First-principles data

With PET-MAD-S 1.6 (machine-learned potential), we obtain for MgZnSe2 in P3m1 a lowest optical phonon at the zone centre (negative if imaginary) of 56.41 cm⁻¹.
Calculations on MgIr3B in Pm-3m with r²SCAN yield a density of 14.87 g/cm³, an energy above competing phases of 104 meV/atom, a cohesive energy of 6.15 eV/atom and a states at Fermi level of 0.33 per eV per atom.
Calculations on Ba3P14 in P3 with r2SCAN+rVV10 yield a density of 3.22 g/cm³ and a cohesive energy of 3.83 eV/atom.
Calculations on CuUO4 in P21/c with r²SCAN yield a largest atomic moment of 0.64 μB, a magnetisation of 0.00 T and a lead of parallel spins over the best other order of -7 meV per magnetic atom.
With PBE+D3(BJ), we obtain for a two-dimensional crystal of BiSbSTe2 (two layers, parallel, Te over Te) a binding energy of the two layers of 0.413 J/m².
Calculations on KCo2In9 in P6/mmm with r²SCAN yield a shear modulus of 35.3 GPa and a Young's modulus of 88 GPa.
Calculations on GaAl2PAs2 in Cm with GGA-PBEsol yield a volume of 22.0 Å³ per atom.
Calculations on ceria (CeO2) in Fm-3m (at 10 GPa) with DFT-LDA yield a hole mass (harmonic mean over directions) of 1.242 m_e.
Calculations on Zr2Se3S3 in Pm with r2SCAN+rVV10 yield a density of 4.67 g/cm³, an energy above competing phases of 48 meV/atom and a cohesive energy of 4.97 eV/atom.
With GGA-PBEsol, we obtain for Zn2SSe in P-4m2 (-2% biaxial strain in the (001) plane) a bulk modulus of 78 GPa.
With r²SCAN, we obtain for ReGa2Al in P4_2/mnm a density of 7.97 g/cm³, an energy above competing phases of 151 meV/atom, a cohesive energy of 4.28 eV/atom and a states at Fermi level of 0.56 per eV per atom.
Calculations on CdSiN2 in Pna2_1 with r²SCAN yield a net magnetic moment of 0.00 μB per atom.
With GGA-PBEsol, we obtain for RuRh in R-3m a resistivity at 300 K of 6.0 μΩ cm.
Calculations on hcp magnesium metal (+1% biaxial strain in the (0001) plane) with r²SCAN yield a resistivity times mean free path, ρλ (along c) of 9.935 10⁻¹⁶ Ω m², an energy relative to the unstrained cell of 1.656 meV/atom and a mean in-plane stress, positive in tension of 0.896 GPa.
Calculations on magnesium antimonide in P-3m1 (+1% uniaxial strain along [11-20]) with MACE-MPA-0 (machine-learned potential) yield an energy relative to the unstrained cell of 0.341 meV/atom and a uniaxial stress, positive in tension of 0.400 GPa.
Calculations on LaPtAu in Imma with r2SCAN+rVV10 yield a density of 14.12 g/cm³, an energy above competing phases of 177 meV/atom, a cohesive energy of 5.56 eV/atom and a states at Fermi level of 0.84 per eV per atom.
Calculations on B3 aluminium phosphide (+1.6% biaxial strain in the (110) plane, other dimensions held) with WC yield a theoretical band gap of 1.43 eV. As measured, unstrained AlP (zincblende, F-43m) has a band gap of 2.45 eV (298 K, indirect).
With Boltzmann equation in PET-MAD, on a structure that the potential relaxed and DFT didn't, we obtain for BaSrAs2 in P-62m (temperature: 300) a mean lattice thermal conductivity at 300 K by the Boltzmann equation in a learned potential of 2.43 W/(m K), a lattice thermal conductivity in its best direction at 300 K by the Boltzmann equation in a learned potential of 2.63 W/(m K), a lattice thermal conductivity in its worst direction at 300 K by the Boltzmann equation in a learned potential of 2.33 W/(m K), a ratio of the best direction's lattice thermal conductivity to the worst's at 300 K by the Boltzmann equation in a learned potential of 1.13, a mean lattice thermal conductivity with one isotope of each element at 300 K by the Boltzmann equation in a learned potential of 2.44 W/(m K) and a mean width of the phonons, as a share of their frequency, at 300 K by the Boltzmann equation in a learned potential of 1.9 %.
Calculations on Cr2NiP in I-4 with r²SCAN yield a largest atomic moment of 2.86 μB, a magnetisation of 0.00 T and a size of the spin polarisation at Fermi level of 0.0 %.
Calculations on Zr3B2S2 in P-6m2 with r²SCAN yield a density of 5.90 g/cm³, an energy above competing phases of 37 meV/atom, a cohesive energy of 6.53 eV/atom and a states at Fermi level of 0.15 per eV per atom.
Calculations on rutile-type iridium dioxide with GGA-PBEsol yield a volume of 10.6 Å³ per atom. In the lab, it shows a volume of 10.68 Å³/atom (diffraction).
Calculations on brucite magnesium dihydroxide in P-3m1 with r2SCAN+rVV10 yield a density of 2.48 g/cm³ and an energy above competing phases of -20 meV/atom. In experiments on it, the density is 2.368 g/cm³ (brucite, X-ray density).
With PBEsol, for the best-conducting or the mean polarisation, we obtain for SrPd2Al2 in I4/mmm (wavelength: 633, thickness: 10) (remark: above a zero of ε1 at 3.81 eV that is too damped to count) an energy of the lowest plasmon for the best-conducting or the mean polarisation of 12.61 eV.
Calculations on corundum-type In2O3 in R-3c with GGA-PBE yield a lowest optical phonon at the zone centre (negative if imaginary) of 117.0 cm⁻¹.